- NaO3 (No. 44), pH: 14: a Pourbaix diagram (r2SCAN, with tabulated energies of ions and oxides) Pourbaix decomposition energy at pH 14 and 1.23 V 0.36 eV/atom, proportion of atoms other than O and H forming aqueous or gaseous species at 1.23 V and pH 14 100 %, PBR based on oxygen-containing solid products (pH 14, 1.23 V) 0.0
- CsLi3Cd2Se4 (No. 119): r2SCAN ρ 4.47 g/cc, energy above the convex hull of competing phases 16 meV atom⁻¹, cohesion energy 2.96 eV/atom